Simulation summary

formula & symmetry & system & theory & volume [Å3/atom] & experiment \\
\hline
MnN$_{2}$Se$_{2}$ & P$\bar{3}$m1 & - & r2SCAN+rVV10 & 21.4 & - \\
Mg8RuIn2 & Immm & - & DFT-r2SCAN & 21.2 & - \\
NbPo$_{3}$ & Cmcm & - & r2SCAN+rVV10 & 29.4 & - \\
CdFe$_{13}$Pr$_{6}$ & I4/mcm & - & DFT-r2SCAN & 19.7 & - \\
NiW$_{3}$Ti$_{2}$ & C2 & - & DFT-PBEsol & 15.1 & - \\
Sn$_{2}$Ca$_{5}$N$_{6}$ & C2/m & - & DFT-r2SCAN & 16.6 & - \\
Mg8Sn2Si & C2/m & - & DFT-r2SCAN & 23.0 & - \\
Rb$_{2}$H$_{2}$Te & C2/c & - & r2SCAN+rVV10 & 30.2 & - \\
WMoZr$_{6}$N$_{12}$ & Cm & - & DFT-r2SCAN & 12.5 & - \\
wolframite-type MnMoO4 & P2/c & - & r2SCAN+U & 11.4 & MnMoO4 (C2/m): volume 14.23 Å³/atom (diffraction) \\
NbMoCu3Al3 & Pmm2 & -1.2% uniaxial strain along [001] & DFT-PBEsol & 14.0 & - \\
RbAu2PS4 & I222 & - & DFT-HSE06 & 27.7 & - \\
Ru$_{2}$AlO$_{6}$ & P321 & - & DFT-r2SCAN & 9.8 & - \\
Sn$_{2}$Al$_{2}$CuP$_{5}$ & C2 & - & r2SCAN+rVV10 & 21.6 & - \\
c-boron nitride & - & -1.5% uniaxial strain along [111] & DFT-r2SCAN & 5.8 & unstrained BN (F-43m): volume 5.91 Å³/atom (diffraction) \\
In$_{4}$CuSbS$_{8}$ & R3m & - & DFT-r2SCAN & 22.6 & - \\
Ag$_{3}$Pd$_{2}$ & C2/m & - & MACE-MPA-0 (machine-learned potential) & 16.8 & - \\
Pt$_{3}$In$_{0.75}$Zn$_{0.25}$ & Pm$\bar{3}$m & disordered solid solution & DFT-r2SCAN & 15.8 & - \\
AgCaSb & Pnma & +1% biaxial strain in the (001) plane & PET-OMAD-S (machine-learned potential) & 24.2 & unstrained AgCaSb (Pnma): volume 24.75 Å³/atom (diffraction) \\
CaP$_{2}$N$_{4}$ & Cc & - & DFT-r2SCAN & 11.7 & - \\
BiCsGeS$_{4}$ & P2$_{1}$/c & - & r2SCAN+rVV10 & 28.3 & volume 28.72 Å³/atom (153 K, diffraction) \\
AlCuPdIr & F$\bar{4}$3m & - & N12 & 13.3 & - \\
In2Ga2P3Sb & Cmm2 & - & DFT-PBEsol & 24.7 & - \\
α-quartz BeF2 & P3121 & - & r2SCAN+rVV10 & 10.5 & volume 11.21 Å³/atom (100 K, diffraction) \\